Calculated properties

trigonal Ba3Mn2ScO9 (barium manganese scandium oxide) [No. 164] by r²SCAN+U → net magnetic moment μ 0.5 Bohr magnetons per atom
tetragonal Ag5AlF8 (silver aluminum fluoride) [No. 82] by r2SCAN meta-GGA → Ag 4d PDOS per atom integrated over occupied states 9.9, Ag 4d-band center vs. VBM (occupied states) -1.62 eV, Al 3p PDOS per atom integrated over occupied states 0.5, Al 3p-band center vs. VBM (occupied states) -5.38 eV, F 2p PDOS per atom integrated over occupied states 5.7, F 2p-band center vs. VBM (occupied states) -4.40 eV
glassy InGaZnO (atomic ratio In:Ga:Zn:O = 14.3:14.3:14.3:57.1), N at an interstitial site, arithmetic mean over sites by HSE06 hybrid DFT (remark: this method missed its lab check; a learned potential made the glass) → vertical defect level above Ev, charge state -3 to -2 1.45 eV, vertical trap depth below the conduction band edge for q = -3 → -2 1.22 eV
orthorhombic Ca3Mg4Ge4 (calcium magnesium germanide) [No. 71] by r2SCAN meta-GGA → onset of interband transitions 0.45 eV, solar energy absorption of an opaque layer 52 %, fraction of daylight transmitted by a 10-nm-thick film 15 %, energy width ΔE of the hyperbolic window 0.01 eV, avg. Im ε_inter for λ from 800 to 2500 nm 2.6
monoclinic Na2MgMn2O6 (sodium magnesium manganese oxide) [No. 12] by r²SCAN+U → EFG tensor eigenvalue Vzz for Na -1.41 ×10²¹ V/m², electric field gradient asymmetry η at the sodium nucleus 0.05, Na NQCC (absolute value) 3.55 MHz, highest nuclear quadrupole resonance frequency of sodium 1.78 MHz, EFG tensor eigenvalue Vzz for Mg 1.12 ×10²¹ V/m², electric field gradient asymmetry η at the magnesium nucleus 0.64
CrU2S6 [P21/c] by r2SCAN meta-GGA → average volume per atom 20 Å^3/atom
1T-HfSe2 [P-3m1] by PBE0 → calculated band gap 2.0 eV; vs experimental value: band gap 1.22 eV (CdI2-type layered hexagonal, single crystal, 300 K, optical absorption)
orthorhombic In4GaTe5 (indium gallium telluride) [No. 71], (010) face, thickness t = 6.1 Å by HSE06 hybrid DFT → work function φ 4.4 eV